Task: estimate the r2SCAN+rVV10 result for a random solid solution of Sn$_x$Si$_{1-x}$Se$_2$ (x = 0.939) (space group P$\bar{3}$m1, no. 164).
Answer: ΔH$_{mix}$ 6.2 meV/atom, Ω (regular solution model) 0.326 eV per shared site, calculated density 5.76 g/cm^3 and unit-cell volume increase over the Vegard value 0.2 %

Q: What does r2SCAN meta-GGA give for Sc$_5$SbS$_4$ (space group Immm, no. 71)?
A: The modulus of rigidity is 54 GPa and the Young's modulus E is 136 GPa.

Q: What does r2SCAN meta-GGA give for MgGa$_2$GeN$_4$ (space group Pc, no. 7)?
A: The net spin moment is 0.0 μB/atom.

Q: What does r2SCAN meta-GGA give for Na$_3$ErTm$_2$S$_6$ (space group C2/m, no. 12)?
A: The Tm–S nearest-neighbor distance is 2.71 Å, the Er–S nearest-neighbor distance is 2.72 Å and the Na–S nearest-neighbor distance is 2.89 Å.

Task: estimate the HSE06 with spin–orbit coupling result for p-type conduction in Li$_4$SeO$_5$ (space group C2/c, no. 15).
Answer: highest power factor normalised by the relaxation time at 300 K 14 ×10¹⁰ W/(m K² s), highest power factor normalised by the relaxation time at 600 K 27 ×10¹⁰ W/(m K² s) and highest power factor normalised by the relaxation time at 900 K 30 ×10¹⁰ W/(m K² s)

Q: What does r2SCAN meta-GGA give for Co3PtN (space group Pm-3m)?
A: The electric field gradient V$_{zz}$ at Co is 1.41 ×10²¹ V/m², the asymmetry parameter η of the Co EFG tensor is 0.00, the abs(C$_Q$) for Co is 14.4 MHz, the max. NQR freq. (Co) is 3.08 MHz, the electric field gradient V$_{zz}$ at Pt is 0.00 ×10²¹ V/m² and the electric field gradient V$_{zz}$ at N is 0.00 ×10²¹ V/m².

Task: estimate the MACE-MPA-0 (machine-learned potential) result for Mg$_2$Sc$_2$Ni (space group I4/mmm, no. 139) ((001) biaxial strain, ε = -2%).
Answer: cell volume per atom 20 Å^3/atom

Q: What does r2SCAN meta-GGA give for CaMgAgZn (space group F-43m)?
A: The cell volume per atom is 21 Å^3/atom.

Q: What does DFT-LDA give for Mn5In (space group Cmmm) (remark: doubtful: it includes the strain energy of another functional's geometry)?
A: The formation energy from the elements is 0.2 eV/atom.

Q: What does AM05 give for Y2Sc2InN5 (space group Imm2)?
A: The cell volume per atom is 13 Å^3/atom.

Task: estimate the r2SCAN+rVV10 result for Ti(10$\bar{1}$0) on top of HfSiO$_4$(110) (remark: this method failed a lab check: work of separation).
Answer: work of separation (WoS) 2.49 J m⁻²

Task: estimate the Slack's formula on r2SCAN+rVV10's elastic constants result for ZnBe2Te3 (space group Cc).
Answer: lattice thermal conductivity at 300 K from the Slack model 5.4 W/mK

Task: estimate the r2SCAN+rVV10 result for Ca$_2$RhBi$_2$ (space group C2/m, no. 12).
Answer: per-atom electron population of the occupied Rh(4d) states 8.7, occupied Rh 4d band centre relative to E$_F$ -2.13 eV, per-atom electron population of the occupied Bi(6s) states 1.8, occupied Bi 6s band centre relative to E$_F$ -11.34 eV, per-atom electron population of the occupied Bi(6p) states 4.0 and occupied Bi 6p band centre relative to E$_F$ -2.99 eV

Q: What does r2SCAN meta-GGA give for PdPt3Sb2 (space group C2/m)?
A: The bandgap calculated with spin–orbit coupling (SOC) is 0.00 eV.

Measurements on BaTe4O9 (C2/c) find a volume of 16.88 Å³/atom (293 K, diffraction).
Task: estimate the DFT (PBE) result for BaTe4O9 (space group C2/c).
Answer: cell volume per atom 18 Å^3/atom

Q: What does HSE06 hybrid DFT give for Zr3GeO8 (space group Pmmm)?
A: The min. optical phonon freq. at Γ (imag. as negative) is 70.02 cm-1.